First-principles data

Sr3Pd2Au3 (space group Cmcm) by r²SCAN → reflectance (450 nm) 41 %, reflectance (550 nm) 42 %, reflectance (633 nm) 48 %, reflectance (650 nm) 49 %
Sc5BS4 (space group I4/m) by r²SCAN → interband ε2 (3 eV) 5.7, interband ε2 (5 eV) 6.3
SnZnBaS4 (space group Fdd2), hydrogen at an interstitial site by r2SCAN+rVV10 with HSE06 band edges → transition level above valence band (+1/-1) 2.14 eV, transition level below conduction band (+1/-1) 1.28 eV
M-Nb2O5, hole transport by HSE06 + spin-orbit coupling (remark: The holes are so heavy that they may hop rather than move in bands, which the calculation assumes) → Seebeck coefficient at 900 K (doping 1e+18 per cm³) 826 μV/K, Seebeck coefficient at 900 K (doping 1e+19 per cm³) 628 μV/K, Seebeck coefficient at 900 K (doping 1e+20 per cm³) 429 μV/K, Seebeck coefficient at 900 K (doping 1e+21 per cm³) 227 μV/K
Sc2Cu2O5 (space group Pna21), (001) facet, terminated by a half-occupied layer of O, with Cu beneath, from the bulk band edges by HSE → surface ionization energy 7.1 eV
PaAcCa2Sb4 (space group P2/m), Sb-121 Moessbauer spectrometry by r2SCAN+rVV10 → mean isomer shift against InSb 1.00 mm/s
thortveitite-type Cu2As2O7 by r²SCAN → nearest neighbours (As–O) 1.66 Å, nearest neighbours (Cu–O) 1.91 Å
Al2La3Ge4 (space group C2/m) by r²SCAN → states at the Fermi level per eV per atom of its element (La 5d) 0.43, states at the Fermi level per eV per atom of its element (La 4f) 0.14, states at the Fermi level per eV per atom of its element (Al 3p) 0.22, states at the Fermi level per eV per atom of its element (Ge 4s) 0.077, states at the Fermi level per eV per atom of its element (Ge 4p) 0.22
WTeS on MoSi2N4 by r2SCAN+rVV10 → binding energy 19.74 meV/Å², spacing 3.242 Å, interface dipole 0.151 eV
Mg5ZnSn4 (space group P4/mmm) by r²SCAN → electrons outside the atoms per formula unit 0.05
β-Al1.5In0.25Ga0.25O3/β-Ga0.75Al1.25O3 heterostructure (substrate: β-Ga2O3(010)) by a dielectric-dependent hybrid + spin-orbit coupling (remark: this method failed a lab check: barrier for holes) → hole barrier from the first layer into the second -0.123 eV
Sb2AsTe2 (space group C2/m) by r2SCAN+D4 → barrier to sliding 2.65 meV/Å²
alpha-P3N5 (space group C2/c) by r²SCAN → mean electronic permittivity 3.80, mean static permittivity 7.8, mean polar phonon 103 meV, mean phonon 80 meV [expt.: P3N5 (amorphous): static permittivity = 4.4 (film, 298 K, plasma-deposited, independent of frequency)]
AlMg2AgTe4 (space group I-42m) by HSE → calculated band gap 2.7 eV
ordered SnSe0.5S1.5 (space group Pm), hole transport by HSE06 + spin-orbit coupling → highest power factor over relaxation time (300 K) 11 ×10¹⁰ W/(m K² s), highest power factor over relaxation time (600 K) 23 ×10¹⁰ W/(m K² s), highest power factor over relaxation time (900 K) 38 ×10¹⁰ W/(m K² s)
Pd(111)/MgTiO3(0001) by r2SCAN+rVV10 (remark: this method failed a lab check: a work of adhesion's change between two substrates) → work of separation 1.00 J/m², work of adhesion (at most twice the metal's surface energy) 0.996 J/m², contact angle 118 degrees
Ba2SrZr2O7 (space group I4/mmm) by r²SCAN → elastic constant (C11) 268 GPa, elastic constant (C12) 66.4 GPa, elastic constant (C13) 71.1 GPa, elastic constant (C33) 227 GPa, elastic constant (C44) 53.4 GPa, elastic constant (C66) 70.7 GPa
BaRuAs2O8 (space group P-3) by r²SCAN → rms displacement at 298 K (Ba, c) 0.114 Å, rms displacement at 298 K (Ba, perpendicular to c) 0.119 Å, rms displacement at 298 K (Ru, c) 0.084 Å, rms displacement at 298 K (As, c) 0.093 Å, rms displacement at 298 K (As, perpendicular to c) 0.081 Å
β-PbO2 (space group P42/mnm) by r²SCAN → volume 14 Å³/atom [expt.: volume = 13.88 Å³/atom (diffraction)]
BiSn2Au (space group Cmcm) by r2SCAN+rVV10 → shear modulus 10.6 GPa, Young's modulus 30.0 GPa, Poisson ratio 0.41, density 9.70 g/cm³, hydrostatic bulk modulus 55.8 GPa, universal anisotropy index 14
FeTb2C4 (space group Ibam) by r²SCAN → bulk modulus 152 GPa
AgLa3 (space group P4/mmm) by r²SCAN → log moment slope with log volume 6.79, hydrostatic bulk modulus 28.1 GPa
ScB9N (space group R-3m) by r²SCAN → formation energy -0.6 eV/atom
AuBaAs (space group P-6m2) by rSCAN → calculated band gap 0.0 eV